Calculated properties

Crystal  Space group  Case  Method  Remark  Result  experiment
monoclinic As3 Sb1 Si2 Zn2  C2  -  DFT (r2SCAN)  -  nearest-neighbour bond length d(Si–As) 2.37 angstrom; nearest-neighbour bond length d(Zn–As) 2.44 angstrom; nearest-neighbour bond length d(Si–Sb) 2.55 angstrom  -
hexagonal I3 Mo1  P63/mcm  at T = 600 K  r²SCAN+U+rVV10  -  κ_lat 1.1 W/m-K; lattice contribution to thermal conductivity in the isotopically pure limit 1.1 W/m-K; lattice thermal conductivity κ_L for 100 nm grains 0.96 W/m-K; lattice thermal diffusivity α_L 1.0 mm²/s; C_V 1.10 MJ/(m³ K); anharmonic linewidth/frequency (heat-capacity-weighted, %) 3.1  -
monoclinic In5 Mg6 Sb1  P2/m  -  DFT (r2SCAN)  -  ε_2 at 0.5 eV excluding the intraband (Drude) term 146; ε_2 at 0.75 eV excluding the intraband (Drude) term 62; ε_2 at 1 eV excluding the intraband (Drude) term 38; ε_2 at 1.25 eV excluding the intraband (Drude) term 28; ε_2 at 1.5 eV excluding the intraband (Drude) term 21; ε_2 at 2 eV excluding the intraband (Drude) term 23  -
tetragonal Mn1 O4 Sr2(001) slab  I4/mmm  O-terminated, with Sr beneath  r²SCAN+U  -  surface relaxation Δz of the outer O atoms (relative to the slab center, outward positive) -0.01 angstrom  -
orthorhombic K3 O4 V1  Fmm2  spin-unpolarized  hybrid DFT (HSE06)  -  computed lowest direct bandgap 5.59 eV; density 2.68 g cm⁻³  -
P63/mmc Na3Sb(10-10) on Pnma YScO3(110)  -  -  r²SCAN+rVV10 with HSE06 band edges  -  VBO (Na3Sb relative to YScO3) 2.67 eV; CBO (Na3Sb relative to YScO3) -2.74 eV  -
BiAlO3  Pmc21  electrons  r²SCAN+SOC  -  thermopower at 300 K for a doping level of 1e+18 cm⁻³ -444 μV K⁻¹; thermopower at 300 K for a doping level of 1e+19 cm⁻³ -250 μV K⁻¹; thermopower at 300 K for a doping level of 1e+20 cm⁻³ -90 μV K⁻¹; thermopower at 300 K for a doping level of 1e+21 cm⁻³ -21 μV K⁻¹  -
cubic C4 Si3 V1  P-43m  u: 8.0, double counting: fixed, bands: r2scan, kelvin: 600  r²SCAN+DMFT at 600 K with U = 8 eV and a fixed double counting  -  magnetic-ion character at the poorer band edge in DMFT, set to 0 if gapless or if a wide band determines the gap 0.00 %  -
wurtzite CdSe  -  +1.5% [11-20] uniaxial strain  DFT (r2SCAN)  -  lowest zone-center optical phonon frequency (negative if imaginary) 33.97 cm-1  -
orthorhombic Cr1 Ge2 Sc1  Pbam  -  DFT (r2SCAN)  -  volume 17 Å³/atom  -
Mo2Ni6Ir  Fmmm  -  DFT (r2SCAN)  -  volume 12 Å³/atom  -
triclinic In1 Se3  P1  -  r²SCAN+SOC  -  energy separation of the spin-split valence bands 71 meV; magnitude of the conduction-band spin splitting 30 meV  -
tetragonal Ge2 Nb1 Ta1 Zr2  P-4m2  -  PET-MAD-S 1.6 (machine-learned potential)  -  volume 19 Å³/atom  -
tetragonal K2 Li2 Se1 Te1  P4mm  -  mBJ  -  electron effective mass 0.38 m_0  -
PtSiS  Pca21  -  DFT (r2SCAN)  -  electron effective mass 0.27 m_0  -
rhombohedral Al2 As7 B1 Ga4  R3m  in the Ga4Al2BP7 lattice  hybrid DFT (HSE06)  -  computed lowest direct bandgap 0.961 eV  -
tetragonal Ba2 Cr1 O5 S1 Ta1  I4mm  -  DFT (r2SCAN)  not the ground state  lowest zone-center optical phonon frequency (negative if imaginary) 44.16 cm-1  -
tetragonal Ag1 Au2 Mg2 Sc2 Zn1(101) slab  P-4m2  terminated by a half layer of AgZn, with 2 Sc beneath  DFT (r2SCAN)  -  workfunction 3.4 eV  -
monolayer ZrS3 on 1T-TaSe2  -  -  r²SCAN+rVV10  -  unrelaxed work of separation W_sep 0.276 J m-2; equilibrium interlayer distance d_eq 3.37 angstrom; contact work function 4.83 eV  -
Al3 Cu4 W1  -  (110)-oriented film, thickness ≈ 8 Å  BEEF-vdW  -  density of states N(E) averaged over approximately E_F ± 0.2 eV 0.245 states/eV per atom  -
Ru2BiO6  P-31m  +2% biaxial strain in the (0001) plane  DFT-PBEsol  -  R(589 nm) 22.57 %; real part of the complex refractive index at 589 nm 2.600; k at 589 nm 0.686; real part of the complex refractive index at 193 nm 2.013; k at 193 nm 1.549  -
monoclinic Ge1 Se1 Te2 Y4  P2/m  -  r²SCAN+rVV10  -  unscreened plasma frequency 3.53 eV; rms electron group velocity at E_F 5.94 ×10⁵ m/s; ρ_0 × λ 24.6 ×10⁻¹⁶ Ω m²; lowest free-carrier plasma energy 2.86 eV; ω_p,max 3.95 eV; ρλ along the most favorable axis 20.3 ×10⁻¹⁶ Ω m²  -
La2S3  Ia-3  -  r²SCAN+rVV10  -  volume 30 Å³/atom  La2S3 (Pnma): volume = 25.78 Å³/atom (diffraction)
tetragonal Ba4 Li1 Mg3  P4/mmm  -  AM05  -  heat of formation 0.0 eV/atom  -
Bi2AsS2  C2/m  -  hybrid DFT (HSE06)  -  computed lowest direct bandgap 0.68 eV  -
monoclinic Cl4 S1 Sm2  C2/c  -  DFT (r2SCAN)  -  nearest-neighbour bond length d(Sm–Cl) 2.77 angstrom; nearest-neighbour bond length d(Sm–S) 2.79 angstrom  -
orthorhombic Pd2 Ta1  Cmcm  -  DFT-PBEsol  -  volume 16 Å³/atom  Pd2 Ta1 (Immm): volume = 15.36 Å³/atom (diffraction)
tetragonal Ba1 F1 P1 Zn1  P4/nmm  substitutional Al impurity at the Zn site (Al_Zn), Δμ at the growth limit of lowest defect ΔH_f  r²SCAN with HSE06 band edges  further charges may be stable  ΔE_f(q = +1) with the Fermi energy at the VBM -0.99 eV; ΔE_f(q = 0) with the Fermi energy at the VBM 0.22 eV  -
tetragonal Ga1 Ir4 Ni3  I4/mmm  -  PBEsol+DMFT  -  max. long-lived d moment (PM state) 0.143 Bohr magnetons; maximum instantaneous local moment of a d shell 1.072 Bohr magnetons; quasiparticle mass renormalisation 1.191  -
Ca2MnO4  -  (010) film, about 14 Å thick (on the ordered crystal's own axes), with Mg for the outermost Ca  HSEsol  -  maximum local spin moment 2.872 Bohr magnetons  -
NbSe3(001) deposited on CsHgF3(100)  -  -  r²SCAN+rVV10  this method failed a lab check: work of separation  ideal work of separation (W_sep) 0.92 J m-2  -
monoclinic Cs2 Pa1 Se6 Y2  C2/m  at T = 300 K  r²SCAN+rVV10  -  100 × F_cubic/F_harmonic at classical thermal displacements 20; Γ_4ph as a percentage of Γ_total for heat-carrying phonons 8; percent of lattice heat conduction due to interband phonon tunneling 7  -